Calculated properties

smirnite (Bi₂O₂(TeO₃)), (120) slab, top layer Te, then BiO, from the bulk band edges; r²SCAN+rVV10; surface electron affinity 2.8 eV
orthorhombic SRO(100) on top of hexagonal silicon nitride (101̄0); r²SCAN+rVV10 (remark: this method failed a lab check: work of separation); work of separation 2.12 J/m²
Ba₃CaSe₄ (#65), CB electrons; HSE06 with spin–orbit coupling; Seebeck coefficient at 900 K (doping 1e+18 per cm³) -636 μV/K; Seebeck coefficient at 900 K (doping 1e+19 per cm³) -438 μV/K; Seebeck coefficient at 900 K (doping 1e+20 per cm³) -246 μV/K; Seebeck coefficient at 900 K (doping 1e+21 per cm³) -89 μV/K
NiAgSn₆ (#148); r2SCAN; calculated band gap with spin-orbit coupling 0.00 eV
Ag₂HgGeTe₂S₂ (#42), p-type conduction; HSE06 with spin–orbit coupling; highest power factor over relaxation time (300 K) 16 ×10¹⁰ W/(m K² s); highest power factor over relaxation time (600 K) 38 ×10¹⁰ W/(m K² s); highest power factor over relaxation time (900 K) 54 ×10¹⁰ W/(m K² s)
Y₆Fe₂Sn (#71); r2SCAN; states at the Fermi level per eV per atom of its element (Y 4d) 0.72; states at the Fermi level per eV per atom of its element (Fe 3d) 0.62; states at the Fermi level per eV per atom of its element (Sn 5s) 0.017; states at the Fermi level per eV per atom of its element (Sn 5p) 0.19
Ba₂NiZn₆ (#164); r2SCAN; width of hyperbolic range 0.00 eV; mean interband ε2 from 800 to 2500 nm 37
ScAgCuIn (#216); SevenNet-l3i5 (machine-learned potential); formation energy -0.3 eV/atom
Na₂Fe₃Cl₈ (#148); r²SCAN+U; field gradient Vzz (Na) -0.55 ×10²¹ V/m²; field gradient's asymmetry (Na) 0.00; quadrupole coupling size (Na) 1.38 MHz; highest NQR line (Na) 0.689 MHz; field gradient Vzz (Fe) 18.7 ×10²¹ V/m²; field gradient's asymmetry (Fe) 0.10
La₂Ni₃Ge₅ (#72); r2SCAN; plasma frequency 3.18 eV; rms Fermi velocity 4.47 ×10⁵ m/s; resistivity times mean free path 23.4 ×10⁻¹⁶ Ω m²; lowest plasma frequency 2.33 eV; highest plasma frequency 3.75 eV; resistivity times mean free path along best axis 17.2 ×10⁻¹⁶ Ω m²
CaAgAuZn₂ (#44); r2SCAN; formation energy -0.4 eV/atom
amorphous B55Si24Y21 oxide; r²SCAN+rVV10 (remark: a learned potential made the glass); density 2.972 g/cm³; Young's modulus 68.795 GPa; mean coordination of the cations 4.088; mean bond length 1.771 Å; formation energy -2.928 eV/atom
NbPtSi on c-BN(001); r²SCAN with HSE06 band edges (remark: this method failed its lab check); electron barrier 3.16 eV; hole barrier 2.62 eV
Y₃RhPt₂Zn₂In (#38); r2SCAN; bulk modulus 108 GPa
bismuth selenide iodide (BiSeI) (#62); PBE0; lattice constant a 8.802 Å; lattice constant b 4.227 Å; lattice constant c 11.690 Å [measured: a = 8.707, b = 4.22, c = 10.584 Å (on the paper's own axes)]
Ba₂MgZrSe₅ (#36); r²SCAN+rVV10; mean Bader charge (Ba) 1.45 e; mean Bader charge (Mg) 1.64 e; mean Bader charge (Zr) 2.07 e; mean Bader charge (Se) -1.32 e